DFT results

- Ca5Y2O8 in Immm, #71: DFT (r2SCAN) volume 14.7 Å³ per atom
- Zr2RhAl3 in P6_3/mmc, #194: DFT (r2SCAN) volume 17.1 Å³ per atom
- Sr3Rh4 in Immm, #71: DFT (PBEsol) volume 24.8 Å³ per atom
- Y2VRu3 in Cmmm, #65: DFT (r2SCAN) volume 17.4 Å³ per atom
- AlB2 in P6/mmm, #191: DFT (r2SCAN) volume 8.5 Å³ per atom
- Y4PtCu3 in Pmm2, #25: DFT (r2SCAN) volume 21.7 Å³ per atom
- SrAuO2 in C2/m, #12: DFT (r2SCAN) volume 15.8 Å³ per atom
- trigonal BaSi2 in P-3m1, #164, +1.6% uniaxial strain along [11-20]: DFT (r2SCAN) volume 25.7 Å³ per atom [lab value: unstrained BaSi2 (P-3m1): volume 25.20 Å³/atom (diffraction)]
- ZrNb2Si in Cmcm, #63: DFT (r2SCAN) volume 18.4 Å³ per atom
- RbLiU2S5 in I4/mcm, #140: DFT (r2SCAN) volume 23.2 Å³ per atom
- La3Y3InGa2Ge3 in C2, #5, +1.5% biaxial strain in the (001) plane: DFT (r2SCAN) volume 26.8 Å³ per atom
- Zn2P2S6 in C2/m: DFT (PBE) volume 23.5 Å³ per atom
- CaSc2AlO in P4/mmm, #123: DFT (r2SCAN) volume 18.3 Å³ per atom
- W2Ru7Ni in P3m1, #156: DFT (PBEsol) volume 13.6 Å³ per atom
- Ga3BP4 in I-42m, #121, at 6 GPa: GFN1-xTB (tight binding) volume 18.4 Å³ per atom
- LaAgO3 in Ama2: MACE-MPA-0 (machine-learned potential) volume 15.3 Å³ per atom